Computed values

Within DFT-r2SCAN, YPd3Au9 (C2/m) is found to have a formation energy relative to the convex hull of 52 meV per atom, a cohesive energy of 3.90 eV/atom, a DOS at the Fermi level of 0.31 per eV per atom, a bare linear specific-heat coefficient γ_b of 9.6 mJ/(mol K²), a D_calc of 15.15 g/cm³ and a ΔE_f with SOC of -0.272 eV/atom.
Within DFT-r2SCAN, monoclinic Al2 Mg7 Zn2 (C2/m) is found to have a formation energy relative to the convex hull of 53 meV per atom, a cohesive energy of 2.01 eV/atom, a DOS at the Fermi level of 0.34 per eV per atom, a bare linear specific-heat coefficient γ_b of 8.8 mJ/(mol K²) and a D_calc of 2.73 g/cm³.
KBaFeO3 (Cmce) was studied in r2SCAN+U, where its isochoric molar heat capacity at 50 K equals 37.8 J/(mol K), its isochoric molar heat capacity at 100 K equals 76.8 J/(mol K), its isochoric molar heat capacity at 200 K equals 112.2 J/(mol K), its isochoric molar heat capacity at 298 K equals 127.8 J/(mol K), its isochoric molar heat capacity at 600 K equals 142.8 J/(mol K) and its isochoric molar heat capacity at 1000 K equals 147.0 J/(mol K).
Within DFT-r2SCAN, hexagonal Au1 Ir1 S2 (P63/mmc) is found to have a lattice vibrational entropy at 50 K of 17.2 J/(mol K), a lattice vibrational entropy at 100 K of 42.0 J/(mol K), a lattice vibrational entropy at 200 K of 84.4 J/(mol K), a lattice vibrational entropy at 298 K of 116.8 J/(mol K), a lattice vibrational entropy at 600 K of 181.6 J/(mol K) and a lattice vibrational entropy at 1000 K of 231.2 J/(mol K).
tetragonal Ca4 Cd1 Cu3 O8 (I4/mmm) was studied in PBEsol+DMFT, where its γ_el equals 13.23 mJ/(mol K²).
Within PBEsol+DMFT, monoclinic Ni1 O4 V1 (C2/m) (uniaxial ε_[010] = +3%, ε_⊥ = 0) is found to have a γ_el of 19.062 mJ/(mol K²).
In the lab, CoSe2 (phase not stated) shows a Sommerfeld coefficient of 11.01 mJ/(mol K²) (polycrystal). 1T-CoSe2 was studied in PBEsol+DMFT, where its γ_el equals 4.761 mJ/(mol K²).
Within DFT-r2SCAN, tetragonal Ga1 Ge1 Ta4 (P4/mcc) is found to have a formation energy relative to the convex hull of 37 meV per atom, a cohesive energy of 6.75 eV/atom, a DOS at the Fermi level of 0.47 per eV per atom, a bare linear specific-heat coefficient γ_b of 6.60 mJ/(mol K²), a D_calc of 14.33 g/cm³ and a ΔE_f with SOC of -0.344 eV/atom.
FeB-type YCu was studied in DFT-r2SCAN, where its formation energy relative to the convex hull equals 0.0 meV per atom, its cohesive energy equals 4.25 eV/atom, its DOS at the Fermi level equals 0.62 per eV per atom, its bare linear specific-heat coefficient γ_b equals 2.90 mJ/(mol K²) and its D_calc equals 5.89 g/cm³.
Within PBEsol+DMFT, Nb2MoCrN4 (P-6m2) is found to have a γ_el of 14.648 mJ/(mol K²).
Within DFT-r2SCAN, monoclinic Ce2 N2 Pu1 Se2 (C2/m) is found to have a formation energy relative to the convex hull of 0.0 meV per atom, a cohesive energy of 5.64 eV/atom, a DOS at the Fermi level of 0.40 per eV per atom, a bare linear specific-heat coefficient γ_b of 6.65 mJ/(mol K²) and a D_calc of 7.76 g/cm³.
As measured, Sn (I41/amd) has a Sommerfeld coefficient of 1.78 mJ/(mol K²) (from the heat capacity). As measured, Sn (grey, Fd-3m) has a formation enthalpy of -2.09 kJ/mol (298 K, relative to white Sn). As measured, Sn (phase not stated) has a cohesive energy of 301 kJ/mol (atomization enthalpy at 0 K). As measured, Sn (white, tetragonal, I41/amd) has a density of 7.31 g/cm³ (298 K). Within DFT-r2SCAN, hexagonal Sn (P63/mmc) is found to have a formation energy relative to the convex hull of 247 meV per atom, a cohesive energy of 3.01 eV/atom, a DOS at the Fermi level of 0.53 per eV per atom, a bare linear specific-heat coefficient γ_b of 1.26 mJ/(mol K²), a D_calc of 7.26 g/cm³ and a ΔE_f with SOC of 0.253 eV/atom.
Ca2NiAs2 (Cmc21) was studied in DFT-r2SCAN, where its formation energy relative to the convex hull equals 90 meV per atom, its cohesive energy equals 3.89 eV/atom, its DOS at the Fermi level equals 0.46 per eV per atom, its bare linear specific-heat coefficient γ_b equals 5.35 mJ/(mol K²) and its D_calc equals 4.25 g/cm³.
monoclinic In1 O6 V2 (C2/m) was studied in PBEsol+DMFT, where its γ_el equals 20.043 mJ/(mol K²).
orthorhombic Ir1 Mo1 V6 (Amm2) was studied in DFT-r2SCAN, where its formation energy relative to the convex hull equals 4 meV per atom, its cohesive energy equals 5.42 eV/atom, its DOS at the Fermi level equals 0.77 per eV per atom, its bare linear specific-heat coefficient γ_b equals 14.48 mJ/(mol K²), its D_calc equals 9.14 g/cm³ and its ΔE_f with SOC equals -0.329 eV/atom.
Within r2SCAN+rVV10, orthorhombic Ca1 Se4 Sr3 (Cmmm) is found to have an isochoric molar heat capacity at 50 K of 77.6 J/(mol K), an isochoric molar heat capacity at 100 K of 150.4 J/(mol K), an isochoric molar heat capacity at 200 K of 184.8 J/(mol K), an isochoric molar heat capacity at 298 K of 192.8 J/(mol K), an isochoric molar heat capacity at 600 K of 197.6 J/(mol K) and an isochoric molar heat capacity at 1000 K of 199.2 J/(mol K).
Within DFT-r2SCAN, monoclinic Al1 Bi2 Ti8 (C2/m) is found to have a formation energy relative to the convex hull of 48 meV per atom, a cohesive energy of 4.34 eV/atom, a DOS at the Fermi level of 0.52 per eV per atom, a bare linear specific-heat coefficient γ_b of 13.5 mJ/(mol K²), a D_calc of 6.67 g/cm³ and a ΔE_f with SOC of -0.179 eV/atom.
Within r2SCAN+rVV10, La8As4PS3 (R-3m) is found to have a formation energy relative to the convex hull of 5 meV per atom, a cohesive energy of 5.78 eV/atom, a DOS at the Fermi level of 0.34 per eV per atom, a bare linear specific-heat coefficient γ_b of 13.0 mJ/(mol K²) and a D_calc of 5.78 g/cm³.
Within DFT-r2SCAN, tetragonal Al1 As1 Zr4 (P4/mcc) is found to have a formation energy relative to the convex hull of 50 meV per atom, a cohesive energy of 5.58 eV/atom, a DOS at the Fermi level of 0.53 per eV per atom, a bare linear specific-heat coefficient γ_b of 7.50 mJ/(mol K²) and a D_calc of 6.36 g/cm³.
Within DFT-r2SCAN, tetragonal Fe2 Ir1 Nb1 (P4/mmm) is found to have a formation energy relative to the convex hull of 121 meV per atom, a cohesive energy of 5.90 eV/atom, a DOS at the Fermi level of 0.64 per eV per atom, a bare linear specific-heat coefficient γ_b of 6.08 mJ/(mol K²), a D_calc of 12 g/cm³ and a ΔE_f with SOC of -0.177 eV/atom.
Within DFT-r2SCAN, ThCr2Si2-type SrCo2Si2 (I4/mmm) is found to have an inverse compressibility at 300 K of 66 GPa, a heat capacity C_p at 300 K of 112.0 J/(mol K), a specific heat c at T = 300 K of 0.427 J/(g K) and an electronic specific heat C_el of 1.5 J/(mol K).
Within DFT-r2SCAN, tetragonal Ag5 Au1 Ba8 (I-4) is found to have a formation energy relative to the convex hull of 39 meV per atom, a cohesive energy of 2.71 eV/atom, a DOS at the Fermi level of 0.99 per eV per atom, a bare linear specific-heat coefficient γ_b of 32.8 mJ/(mol K²), a D_calc of 5.58 g/cm³ and a ΔE_f with SOC of -0.275 eV/atom.
Within DFT-r2SCAN, Cu2Mo3Se4 (P-1) is found to have a formation energy relative to the convex hull of 36 meV per atom, a cohesive energy of 4.33 eV/atom, a DOS at the Fermi level of 0.41 per eV per atom, a bare linear specific-heat coefficient γ_b of 8.64 mJ/(mol K²) and a D_calc of 6.87 g/cm³.
a-Fe69P17Ti14 was studied in DFT-r2SCAN (remark: a learned potential made the glass; some cells are partly ordered), where its vibrational entropy at 300 K equals 3.46 k_B per atom and its zero-point energy equals 39.1 meV per atom.